crystal & symmetry & system & functional & remark & result & experiment \\
\hline
Cs2 P2 Se6 Zn1 & P$\bar{1}$, triclinic & - & HSE06 & - & calculated minimum direct band gap 2.89 eV; calculated band gap with SOC 2.87 eV & - \\
intermetallic Mg$_4$Ag$_5$ & P6$_3$/mcm, hexagonal & - & r2SCAN & - & unscreened free-carrier plasma energy ħω_p 6.28 eV; lowest plasmon energy 7.96 eV; plasmonic FOM (−Re ε/Im ε) at 633 nm 1.3; solar absorptance α$_s$ (opaque) 18 %; visible light transmission (VLT) through a 10 nm film 28 %; spectral width of the indefinite-permittivity range 0.00 eV & - \\
intermetallic Ni$_5$Pt$_6$Ga & Immm, orthorhombic & - & r2SCAN & - & ρλ product along the least favorable axis 10.6 ×10⁻¹⁶ Ω m²; current spin polarization 57 % & - \\
TaNb5C4 & C2/m & - & r2SCAN & - & N(E$_F$) 0.28 per eV per atom & - \\
CsMg4PAs2 & P4/mmm & at 1.5 GPa & HSE06 & - & lowest q = 0 optical phonon frequency ν$_{opt}$ (minus sign if imaginary) 49.22 cm^-1 & - \\
Ag2Cr2SbS6 & C2/m & - & r2SCAN & - & average electron effective mass 5.10 mₑ & - \\
Ga1 I4 K2 Rb1 & P2/m, monoclinic & - & r2SCAN + SOC & - & spin splitting of the valence band 0.00 meV; valence-band spin-splitting constant 0.00 eV Å; conduction band spin-splitting energy 0.00 meV; spin-splitting strength α in the conduction band 0.00 eV Å & - \\
BiGaS$_3$ (bismuth gallium sulfide) & P2$_1$/m, monoclinic & (101) surface plane & r2SCAN+rVV10 & - & E$_{surf}$ 0.18 J/m² & - \\
Y4Sb3Te & Pm-3m & - & r2SCAN+rVV10 & - & unscreened free-carrier plasma energy ħω_p 3.43 eV; lowest plasmon energy 15.22 eV; solar absorptance α$_s$ (opaque) 63 %; visible light transmission (VLT) through a 10 nm film 41 %; ⟨ε$_2$^inter⟩ (800–2500 nm) 4.5 & - \\
CaSc$_2$Te$_4$ (calcium scandium telluride) & P2/m, monoclinic & - & r2SCAN+rVV10 & - & one-dimensional r.m.s. amplitude of vibration of calcium atoms at 298 K 0.108 Å; one-dimensional r.m.s. amplitude of vibration of scandium atoms at 298 K 0.104 Å; one-dimensional r.m.s. amplitude of vibration of tellurium atoms at 298 K 0.101 Å & - \\
intermetallic SrCu$_2$Ag & R3m, rhombohedral & - & r2SCAN & - & N_4d(E$_F$) of Sr in states/(eV·Sr atom) 0.48; N_3d(E$_F$) of Cu in states/(eV·Cu atom) 0.086; N_4d(E$_F$) of Ag in states/(eV·Ag atom) 0.039 & - \\
KScO2 & P63/mmc & S substituting for O, 1 in 16 & r2SCAN & - & a 3.247 Å; lattice parameter c 12.49 Å; average nearest-neighbor distance at the 3-coordinate dopant site 2.508 Å; volumetric strain based on volume per atom 4.623 % & - \\
YbCuSb (ytterbium copper antimonide) & P6$_3$/mmc, hexagonal & - & r2SCAN & - & d$_{NN}$(Cu–Sb) 2.55 Å; d$_{NN}$(Yb–Sb) 3.23 Å & - \\
Nb2NiSe2S4 & C2/m & at 600 K & r2SCAN+rVV10 & - & κ$_L$,a 1.2 W/(m K); lattice thermal conductivity κ$_l$ in the b direction 15 W/(m K); κ$_{ph}$ ∥ c 5.0 W/(m K) & - \\
AuScSe$_2$ (gold scandium selenide) & R$\bar{3}$m, rhombohedral & - & r2SCAN+rVV10 & - & electron occupation of the 5d subshell per gold atom 9.6; barycentre of the filled part of the Au 5d band referenced to the valence band edge E$_v$ -2.98 eV; electron occupation of the 3d subshell per scandium atom 1.6; electron occupation of the 4p subshell per selenium atom 4.7; barycentre of the filled part of the Se 4p band referenced to the valence band edge E$_v$ -2.97 eV & - \\
C$_{14}$H$_{11}$N$_3$S & C2, monoclinic & - & r2SCAN+rVV10 & - & electron occupation of the 3p subshell per sulfur atom 4.3; barycentre of the filled part of the S 3p band referenced to the valence band edge E$_v$ -1.36 eV & - \\
TiCoNiSi (titanium cobalt nickel silicide) & F$\bar{4}$3m, cubic & - & r2SCAN & - & imaginary part of the interband dielectric function at 0.5 eV 41; imaginary part of the interband dielectric function at 0.75 eV 45; imaginary part of the interband dielectric function at 1 eV 53; imaginary part of the interband dielectric function at 1.25 eV 24; imaginary part of the interband dielectric function at 1.5 eV 18; imaginary part of the interband dielectric function at 2 eV 11 & - \\
intermetallic Fe$_8$Co$_2$Zn & C2/m, monoclinic & - & r2SCAN + SOC & - & magnetization due to electron spin 2.26 T & - \\
Se2 Te1 & C2/m, monoclinic & isolated sheet, layer count 2 & LDA & - & average electron effective mass 0.23 mₑ & - \\
NaScGe2O6 & C2/c & - & r2SCAN & - & hydrostatic bulk modulus 77.4 GPa & bulk modulus 79 GPa (single crystal, single-crystal X-ray diffraction in a diamond-anvil cell) \\
Cd1 Pb4 S1 Te4 & R$\bar{3}$m, rhombohedral & ε_[1$\bar{1}$00] = +2%, uniaxial & PBEsol & without LO-TO splitting & highest-frequency Γ mode without LO–TO splitting 184 cm^-1 & - \\
intermetallic NbW$_5$ & P$\bar{1}$, triclinic & - & r2SCAN+D3(BJ)+SOC & - & D(E) averaged from about 0.4 eV below to about 0.4 eV above E$_F$ 0.365 states/eV per atom & - \\
Hg1 Pb3 Se3 Te1 & R3m, rhombohedral & at a pressure of 8 GPa & r2SCAN & - & lowest q = 0 optical phonon frequency ν$_{opt}$ (minus sign if imaginary) 26.02 cm^-1 & - \\
SrCaCuGa & Amm2 & - & r2SCAN & - & mean net atomic charge of Sr from Bader analysis 1.26 e; mean net atomic charge of Ca from Bader analysis 1.30 e; mean net atomic charge of Cu from Bader analysis -1.23 e; mean net atomic charge of Ga from Bader analysis -1.34 e & - \\